Reported measurements

Experiment gives UAs (NaCl type, Fm-3m, 8 atoms per cell) a cell volume V of 192 Å³.
Experiments find that CoC6O2N4H4 (P212121, Z = 4, 293 K, diffraction) has a cell volume V of 776 Å³.
Experiments find that CsS (Pm-3m, 2 atoms per cell, diffraction) has a cell volume V of 79 Å³.
Experiments find that PBr2N (Pnma, Z = 12, diffraction) has a cell volume V of 1280 Å³.
Experiment gives PuSb (fcc, Fm-3m, 8 atoms per cell) a cell volume V of 243 Å³.
Experiment gives CH4ON4 (P-1, 60 atoms per cell, 296 K, diffraction) a cell volume V of 552 Å³.
Experiment gives ZnS (F-43m, 8 atoms per cell, diffraction) a cell volume V of 158 Å³.
Experiment gives NaWO3 (perovskite, Pm-3m, 5 atoms per cell, cubic or pseudocubic cell) a cell volume V of 58 Å³.
Experiments find that SnPd3 (Pm-3m, 4 atoms per cell) has a cell volume V of 63 Å³.
Experiment gives H5C6NO2 (P-1, Z = 2, 293 K, diffraction) a cell volume V of 275 Å³.
Experiments find that UFeS3 (Cmcm, 20 atoms per cell, 296 K, diffraction) has a cell volume V of 384 Å³.
Experiment gives UCl2O (Pbam, 48 atoms per cell, diffraction) a cell volume V of 1080 Å³.
Experiments find that Ni2MnGa (L2_1, Fm-3m, 16 atoms per cell, single crystal) has a cell volume V of 197 Å³.
Experiments find that WO3 (α (tetragonal), P4/nmm, 8 atoms per cell, phase stable 720 to 900 C) has a cell volume V of 108 Å³.
Experiments find that Co3W3C (Fd-3m, Z = 16) has a cell volume V of 1370 Å³.
Experiments find that CdTe (wurtzite, P63mc, Z = 2) has a cell volume V of 136 Å³.